Q: What does DFT (r2SCAN) give for LaNiSi3 [Cmmm]?
A: The absorption of a small sphere in water (400 to 700 nm) is 14 μm²/μm³ and the absorption of a small sphere in water (700 to 1350 nm) is 4.8 μm²/μm³.

Task: estimate the r²SCAN shifted to the HSE06 gap result for TlLu(SeO4)2 [P-3m1].
Answer: onset of direct absorption at 1 per μm 6.29 eV, calculated onset above band gap 0.71 eV, onset of direct absorption at 10 per μm 6.42 eV, direct absorption at 589 nm 0.00 per μm and efficiency of an ideal solar cell 0.5 μm thick by direct absorption 0.0 %

Q: What does DFT (r2SCAN) give for Sr7Y6SF30 [R-3]?
A: The mean electron mass is 25.00 m_e.

Q: What does r²SCAN+rVV10 with HSE06 band edges give for cubic PbF2 (110) covered by orthorhombic AlInN2 (100) [wurtzite (11-20)]?
A: The valence offset (film less substrate) is 1.83 eV and the conduction offset (film less substrate) is -1.08 eV.

Q: What does r²SCAN+rVV10 give for tetragonal MnAl (001) deposited on tetragonal Sn (110)?
A: The work of separation is 2.27 J/m², the shortest distance across is 2.70 Å and the contact potential is -0.782 eV.

Q: What does r²SCAN+U give for Mn2Fe3Sn(PO4)6 [P1]?
A: The states at the Fermi level per eV per atom of its element (Mn 3d) is 1.32, the states at the Fermi level per eV per atom of its element (Fe 3d) is 0.024, the states at the Fermi level per eV per atom of its element (Sn 5s) is 0.002, the states at the Fermi level per eV per atom of its element (Sn 5p) is 0.003, the states at the Fermi level per eV per atom of its element (P 3p) is 0.007 and the states at the Fermi level per eV per atom of its element (O 2p) is 0.12.

Task: estimate the HSE06 with spin-orbit coupling result for RbPb2Br5 [I4/mcm] (on the r2SCAN+rVV10 structure).
Answer: calculated least direct gap 3.34 eV
Measurements on it find an optical gap of 3.51 eV (tetragonal layered, powder, optical absorption spectroscopy).

Q: What does r²SCAN+U give for ZnCoGe2O6 [P-1]?
A: The electrons per atom (filled shells, Ge 4p) is 1.0, the band centre from the valence band top (filled shells, Ge 4p) is -5.20 eV, the electrons per atom (filled shells, O 2p) is 5.1 and the band centre from the valence band top (filled shells, O 2p) is -3.55 eV.

Q: What does r²SCAN+U give for CaCuF4 [I4/mcm]?
A: The energy of formation is -3.09 eV/atom.

Q: What does r²SCAN+U give for RbUGeO5 [C2/c]?
A: The electrons per atom (filled shells, Rb 4p) is 5.9, the band centre from the valence band top (filled shells, Rb 4p) is -9.06 eV, the electrons per atom (filled shells, U 6d) is 1.6, the band centre from the valence band top (filled shells, U 6d) is -3.76 eV, the electrons per atom (filled shells, U 5f) is 2.5 and the band centre from the valence band top (filled shells, U 5f) is -1.47 eV.

Task: estimate the r²SCAN, against HSE06's band edges result for Al on Ge's site in Ti3GeO8 [C222].
Answer: defect's donor level, below the conduction-band bottom 3.11 eV, defect's acceptor level, above the valence-band top 0.85 eV and defect's deepest level, from the nearer band edge 0.85 eV

Q: What does DFT (r2SCAN) give for Ca2Zn2In [C2/m]?
A: The energy of formation is -0.37 eV/atom.